First-principles data

Cu₂InAlS₄ (I-4, no. 82) by r2SCAN → Al NQCC (absolute value) 0.553 MHz, frequency of the uppermost Al NQR line 0.166 MHz, principal component of the electric field gradient at the sulfur site 5.16 ×10²¹ V/m², EFG asymmetry (S) 0.98, S NQCC (absolute value) 8.66 MHz, frequency of the uppermost S NQR line 4.97 MHz
MgPd₅Ga₂ (I4/mmm, no. 139) by r2SCAN → Ga NQCC (absolute value) 0.583 MHz, frequency of the uppermost Ga NQR line 0.295 MHz
La₂Pd₄InSi₃ (P-4m2, no. 115) by r2SCAN → In NQCC (absolute value) 186 MHz, frequency of the uppermost In NQR line 31.0 MHz
Ti₅VZn₂ (I4/mmm, no. 139) by r2SCAN → Zn NQCC (absolute value) 16.0 MHz, frequency of the uppermost Zn NQR line 4.80 MHz
K2Mn(SO4)F3 (Pbcn) by r2SCAN+U → Mn NQCC (absolute value) 46.2 MHz, frequency of the uppermost Mn NQR line 12.7 MHz, principal component of the electric field gradient at the sulfur site -3.17 ×10²¹ V/m², EFG asymmetry (S) 1, S NQCC (absolute value) 5.32 MHz, frequency of the uppermost S NQR line 3.07 MHz
Sc₂Pd₄GaSn (R-3m, no. 166) by r2SCAN → Ga NQCC (absolute value) 5.95 MHz, frequency of the uppermost Ga NQR line 2.98 MHz, principal component of the electric field gradient at the tin site -0.27 ×10²¹ V/m², EFG asymmetry (Sn) 0.00
BaCaHfZrO6 (F-43m) by r2SCAN → O NQCC (absolute value) 1.32 MHz, frequency of the uppermost O NQR line 0.370 MHz
CaMgSi₂O₆ (calcium magnesium disilicate) (C2/c, no. 15) by r2SCAN → Mg NQCC (absolute value) 18.4 MHz, frequency of the uppermost Mg NQR line 5.52 MHz, principal component of the electric field gradient at the silicon site -3.64 ×10²¹ V/m², EFG asymmetry (Si) 0.26 [experiment: quadrupole coupling 2.1 MHz (for Mg, for ²⁵Mg, by magic-angle-spinning NMR, on a powder)]